Calculated properties

r²SCAN run on tetragonal HfCo₂Si₂ (I4/mmm), +0.75% biaxial strain in the (100) plane (remark: without LO-TO splitting) finished: highest zone-center phonon = 523 cm⁻¹
SevenNet-l3i5 (machine-learned potential) run on Mg2GeO4 (I-42d) (remark: without LO-TO splitting) finished: highest zone-center phonon = 736 cm⁻¹; vs measured: Mg2GeO4 (Fd-3m): highest zone-centre phonon 777 cm⁻¹ (powder, Raman)
EAM (force field) run on Co2Ni3Ag (P4/mmm), +1.5% biaxial strain in the (001) plane, other dimensions held (remark: without LO-TO splitting) finished: highest zone-center phonon = 282 cm⁻¹
PBEsol run on Ga4Al2N4SbP (Cm), -1.5% biaxial strain in the (100) plane (remark: without LO-TO splitting) finished: highest zone-center phonon = 688 cm⁻¹
PET-MAD-S 1.6 (machine-learned potential) run on L12-ordered CuAu₃, -2% biaxial strain in the (110) plane (remark: without LO-TO splitting) finished: highest zone-center phonon = 163 cm⁻¹
r²SCAN run on cubic CoCr₂ (Fd-3m), -1% biaxial strain in the (111) plane (remark: without LO-TO splitting) finished: highest zone-center phonon = 321 cm⁻¹
PET-OMAD-S (machine-learned potential) run on trigonal GeSi₈C₃ (P3m1) (remark: without LO-TO splitting) finished: highest zone-center phonon = 730 cm⁻¹
MACE-MPA-0 (machine-learned potential) run on LaHgHfP3 (P21/m), on the lattice of LaHgHfAs3 (remark: without LO-TO splitting) finished: highest zone-center phonon = 289 cm⁻¹
PET-OMat-S (machine-learned potential) run on Cs2PuCl6 (P-3m1) (remark: without LO-TO splitting) finished: highest zone-center phonon = 280 cm⁻¹
HISS run on orthorhombic Ge₂Sn₄SiC (Amm2), +1.6% uniaxial strain along [100] (remark: without LO-TO splitting) finished: highest zone-center phonon = 540 cm⁻¹
PET-OMat-S (machine-learned potential) run on Na2YCuI5Br (P1) (remark: without LO-TO splitting) finished: highest zone-center phonon = 186 cm⁻¹
PBEsol run on cubic AlNaCs₂H₆ (Fm-3m) (remark: without LO-TO splitting) finished: highest zone-center phonon = 1414 cm⁻¹
r²SCAN run on tetragonal Hg₃MgTe₄ (P-4m2) (remark: without LO-TO splitting) finished: highest zone-center phonon = 258 cm⁻¹
r²SCAN+rVV10 run on orthorhombic CuYSrTeSe₂ (Cmcm) (remark: has imaginary modes; without LO-TO splitting) finished: highest zone-center phonon = 208 cm⁻¹
MACE-MPA-0 (machine-learned potential) run on tetragonal InV₇N₂ (P4/mmm) (remark: without LO-TO splitting) finished: highest zone-center phonon = 684 cm⁻¹
PBEsol run on TiInSeS (R3m) (remark: without LO-TO splitting) finished: highest zone-center phonon = 356 cm⁻¹